Computed values

crystal, symmetry, functional, remark, result, experiment
hcp osmium, -, PBE0, -, Debye temperature TD 507 K, Debye temperature = 500 K (compiled low-temperature limit)
chromium tetraphosphide (CrP4), #15, HSE06, -, Debye temperature TD 616 K, -
Mo2BC, Cmcm, B3LYP, -, Debye temperature TD 704 K, "Debye temperature = 529 K (complex orthorhombic, calorimetric, nominal composition)"
C40 vanadium disilicide, -, PBE0, -, Debye temperature TD 850 K, "Debye temperature = 665 K (calorimetric, low-temperature specific heat)"
EuMnBi2, #139, r²SCAN+rVV10, "metallic, and in good metals electrons carry most of the heat", Debye temperature TD 191 K; theoretical minimum κL 0.39 W/(m·K), -